First-principles data

- Zr4Co2N (space group Fd-3m, No. 227): r²SCAN fractional change in magnetic moment per fractional change in volume 2.60, bulk modulus −V(∂P/∂V) 153 GPa
- fcc Ni: r²SCAN fractional change in magnetic moment per fractional change in volume 0.74, bulk modulus −V(∂P/∂V) 219 GPa; vs experimental value: bulk modulus 186 GPa